{"compound": "MoP", "space_group": "Pnma", "method": "PBEsol+DMFT", "Sommerfeld coefficient [mJ/(mol K²)]": 2.858, "lab value": "MoP (P-6m2): Sommerfeld coefficient = 2.38 mJ/(mol K²) (from the heat capacity, on a single crystal)"}
{"compound": "Fe1 Ga1 Ir2 Pd1 Ti2 Zn1", "space_group": "I212121, no. 24", "system": "-2.4% [100] uniaxial strain", "method": "PBEsol+DMFT", "Sommerfeld coefficient [mJ/(mol K²)]": 13.136}